Simulation summary

- orthorhombic LaNiAu$_2$ (space group Cmcm): r2SCAN principal component of the electric field gradient at the lanthanum site 5.35 ×10²¹ V/m², La quadrupolar coupling constant C$_Q$ (absolute value) 26.6 MHz, highest zero-field quadrupole resonance frequency of the La nuclei 5.63 MHz, principal component of the electric field gradient at the nickel site 5.22 ×10²¹ V/m², electric field gradient asymmetry η at the nickel nucleus 0.11
- tantalum disulfide, free-standing 2D crystal, double layer, interlayer rotation 180°, S at the Ta top site: LDA density of states within about 0.2 eV of the Fermi energy 0.790 states/eV per atom
- orthorhombic Na$_2$CuP (space group Cmcm), CB electrons: r2SCAN + SOC (remark: The undoped crystal's own electrons and holes change the coefficient by 10 μV/K or more up to 10¹⁸ per cm³ at 900 K, and the second set's often at heavier doping and lower temperature too. Those values hang on the gap, and on giving electrons and holes the same relaxation time. r2SCAN usually makes a gap too narrow. HSE06 gives these bands a gap of 1.31 eV) maximum power factor per unit relaxation time (PF/τ) for Seebeck magnitudes ≥ 100 μV/K at 300 K 5.0 ×10¹⁰ W/(m K² s), maximum power factor per unit relaxation time (PF/τ) for Seebeck magnitudes ≥ 100 μV/K at 600 K 29 ×10¹⁰ W/(m K² s)
- tetragonal Ca$_4$Mg$_3$Ag (104) (space group P4/mmm), Ca$_4$Mg$_3$Ag termination above Ca$_4$Mg$_3$Ag: r2SCAN E$_{surf}$ 0.6 J m⁻²
- rhombohedral LiSc$_2$VB$_4$N$_2$ (space group R$\bar{3}$m): r2SCAN ρ 3.69 g cm⁻³, cohesive energy E$_c$ 5.75 eV/atom, density of states at the Fermi energy 0.167 per eV per atom
- Ni4Rh3Ir (space group C2/m): r2SCAN + SOC magnetocrystalline anisotropy K 11.8 MJ/m³, magnetic anisotropy ΔE 0.92 meV per magnetic atom, magnetic anisotropy field H$_K$ 36 T, magnetic hardness parameter √(K/(μ₀M_s²)) 4.74, BH_max limit 131 kJ/m³, net spin magnetization 0.81 T
- BaGeSi3O9 (space group P-6c2), holes: HSE06 + SOC maximum PF/τ at 300 K 12 ×10¹⁰ W/(m K² s), maximum PF/τ at 600 K 24 ×10¹⁰ W/(m K² s), maximum PF/τ at 900 K 30 ×10¹⁰ W/(m K² s)
- rhombohedral LiScSeS (space group R3m): r2SCAN bulk modulus K 54 GPa
- tetragonal bismuth copper oxyselenide (space group P4/nmm), r2SCAN-optimized structure: HSE06 calculated VBM–CBM gap 1.1 eV; vs expt.: band gap = 0.8 eV (tetragonal ZrCuSiAs type, powder, 300 K, UV-Vis diffuse reflectance)
- orthorhombic NpPt (space group Cmcm): r2SCAN shear modulus G 29.3 GPa, elastic modulus 80.5 GPa, negative ratio of transverse to axial strain 0.37, ρ 15.4 g cm⁻³, modulus of hydrostatic compression 105 GPa, universal elastic anisotropy index 0.65
- monoclinic Li$_3$PdPu$_2$Se$_6$ (space group C2/m): r2SCAN d$_{NN}$(Pd–Se) 2.54 Å, d$_{NN}$(Li–Se) 2.71 Å, d$_{NN}$(Pu–Se) 2.89 Å
- monoclinic ZrRh$_3$Ge$_2$ (space group P2$_1$/m), double counting: fixed, bands: pbesol, kelvin: 600: PBEsol+DMFT at 600 K with a fixed double counting, paramagnetic DMFT-calculated electronic gap of the paramagnet 0.0 eV, m*/m$_{DFT}$ from DMFT 1.09, γ$_{DMFT}$ per f.u. 5.5 mJ/(mol K²), local magnetic moment at long times in dynamical mean-field theory 0.05 μB, DMFT instantaneous local magnetic moment 1.21 μB